Cu3TlSe2 [C2/m, monoclinic], conduction-band electrons by r²SCAN + spin-orbit coupling (remark: The undoped crystal's own electrons and holes change the coefficient by 10 μV/K or more up to 10¹⁸ per cm³ at 300 K, up to 10²⁰ at 600 K and up to 10²⁰ at 900 K, and the second set's often at heavier doping and lower temperature too. Those values hang on the gap, and on giving electrons and holes the same relaxation time. r2SCAN usually makes a gap too narrow. HSE06 gives these bands a gap of 0.62 eV) → Seebeck coefficient at 900 K (doping 1e+18 per cm³) -91 μV/K, Seebeck coefficient at 900 K (doping 1e+19 per cm³) -104 μV/K, Seebeck coefficient at 900 K (doping 1e+20 per cm³) -175 μV/K, Seebeck coefficient at 900 K (doping 1e+21 per cm³) -101 μV/K
Al3Ni2Mn [P4/mmm, tetragonal] by hybrid DFT (HSE06) (remark: doubtful; without LO-TO splitting) → top optical phonon 344 cm-1
La2SiO4Se [Pbcm], Zr on La's site, site 4d at 0.38 0.54 0.25 by r²SCAN with HSE06 band edges → transition level above valence band (+1/0) 2.01 eV, transition level below conduction band (+1/0) 1.75 eV, transition level above valence band (0/-1) 2.67 eV, transition level below conduction band (0/-1) 1.08 eV, transition level above valence band (-1/-2) 3.13 eV, transition level below conduction band (-1/-2) 0.63 eV
CrCo5 [Amm2] by DFT (r2SCAN) → net moment 0.95 μB/atom
cesium tin tribromide [P4/mbm, tetragonal] by r²SCAN + spin-orbit coupling → valence spin splitting 0.00 meV, valence spin splitting coefficient α 0.00 eV Å, conduction split off energy 0.48 eV, conduction spin splitting 0.00 meV, conduction spin splitting coefficient α 0.00 eV Å
FeZnGe2O6 [C2/c, monoclinic] by r²SCAN+U → mean spins with what they induce (Fe) 4 μB
Al2ZnTeSe3 [P1, triclinic], at 600 K by r²SCAN+rVV10 → frequency below which heat is carried (50%) 40 cm-1, frequency below which heat is carried (90%) 76 cm-1
AlNi6Cr [P4/mmm, tetragonal] by AM05 → density of states within about 0.2 eV of the Fermi level 0.852 states/eV per atom, spin polarisation near the Fermi level 59.48 %, largest spin moment on one atom 1.249 μB
SrSb2S4 [P21/c, monoclinic] by r²SCAN+rVV10 → distance to the next valence band 0.00 eV
ZnCa2Ge2O7 [P-421m, tetragonal] by DFT (r2SCAN) → mean electron mass 0.43 m_e
Cs2NaCeCl6 [Fm-3m] by hybrid DFT (HSE06) → calculated least direct gap 4.84 eV; vs experiment: Cs2NaCeCl6 (Fm-3m): optical gap 3.52 eV (nanostructure, UV-vis absorption)
Ti3ZrGe2 [I4mm, tetragonal] by DFT (r2SCAN) → mean Bader charge (Zr) 1.34 e, mean Bader charge (Ti) 0.88 e, mean Bader charge (Ge) -1.99 e
NbLiKBr6 [C2/c, monoclinic] by r²SCAN+rVV10 → energy above hull 47 meV/atom, cohesive energy 3.40 eV/atom, density 3.65 g/cm³
RuZrF8 [P2/m, monoclinic] by r²SCAN+rVV10 → density 4.36 g/cm³, energy above competing phases 36 meV/atom, cohesive energy 4.96 eV/atom
MgCaTe2 [P-3m1, trigonal], (01-12) surface plane by r²SCAN+rVV10 → surface energy 0.65 J/m2
Zn3Al9S16 [R3m] by DFT (r2SCAN) → nearest neighbours (Al–S) 2.29 Å, nearest neighbours (Zn–S) 2.32 Å
Mg5SeTe4 [I-4m2, tetragonal], -2% biaxial strain in the (001) plane by PET-OMAD-S (machine-learned potential) → volume 31.4 Å³/atom
MgCd2Te3 [Cc], (101) surface, ending in MgCd2Te3 over MgCd2Te3, from the bulk band edges by hybrid DFT (HSE06) → surface ionization energy 5.99 eV
KBiSn2F8 [P2/m] by r²SCAN+rVV10 shifted to the HSE06 gap → refractive index at 589 nm (along a) 1.82, refractive index at 589 nm (along b) 1.82, refractive index at 589 nm (perpendicular to the ab plane) 1.95
Ac4SbBr5 [C2/m], 121Sb Mössbauer spectrum by r²SCAN+rVV10 → isomer shift against InSb (Sb) 1.39 mm/s, quadrupole coupling (Sb) 2.53 mm/s, field gradient Vzz (Sb) -5.77 ×10²¹ V/m², field gradient's asymmetry (Sb) 0.86
Co3Ru [P63/mmc] by DFT (r2SCAN) → interband ε2 (0.5 eV) 101, interband ε2 (0.75 eV) 55, interband ε2 (1 eV) 44, interband ε2 (1.25 eV) 42, interband ε2 (1.5 eV) 45, interband ε2 (2 eV) 33
largely disordered Hf3Rh on top of a-ZrO2, with 7 interfacial O atoms per nm² by r²SCAN with HSE06 band edges (remark: a learned potential made the glass; doubtful) → hole barrier 4.374 eV
Ga2La3Si2 [C2/m, monoclinic] by DFT (r2SCAN) → shear modulus 38.7 GPa, Young's modulus 95.3 GPa, Poisson ratio 0.23, density 5.86 g/cm³, hydrostatic bulk modulus 56.0 GPa, universal anisotropy index 1.4
Bi2Tl3Cl6F3 [P321, trigonal] by r²SCAN+rVV10 → volume 26.1 Å³/atom
GaInZnTe3S [P1, triclinic] by r²SCAN+rVV10 → energy above hull 39 meV/atom, cohesive energy 3.10 eV/atom, density 5.34 g/cm³, formation energy with spin-orbit coupling -0.527 eV/atom
NpBi6O12 [R-3, rhombohedral] by DFT (r2SCAN) → net moment 0.05 μB/atom
Al0.0625Ga0.9375As0.5Sb0.5/In0.9375Al0.0625As on InP(110) by HSE06 + spin-orbit coupling → electron barrier from the first layer into the second -0.526 eV, hole barrier from the first layer into the second 0.212 eV, calculated first layer's gap 0.810 eV, calculated second layer's gap 0.496 eV
Pd5AgSn3 [P63/mcm], (11-20) surface, 7.9 Å film by MACE-MPA-0 (machine-learned potential) → surface energy 0.85 J/m2
CsHf11Bi3 [C2/m] by r²SCAN+rVV10 → energy of formation -0.17 eV/atom
Cu3BrCl3 [P63/m, hexagonal] by r²SCAN+U+rVV10 → mean Bader charge (Cu) 0.72 e, mean Bader charge (Br) -0.44 e, mean Bader charge (Cl) -0.57 e
InMn4C2As [P-6m2, hexagonal] by DFT (r2SCAN) → resistivity times mean free path along worst axis 75.2 ×10⁻¹⁶ Ω m²
ZnTiF6·6H2O [R-3] by r²SCAN+rVV10 → hole mass (in the ab plane) 8.0 m_e, hole mass (along c) 14 m_e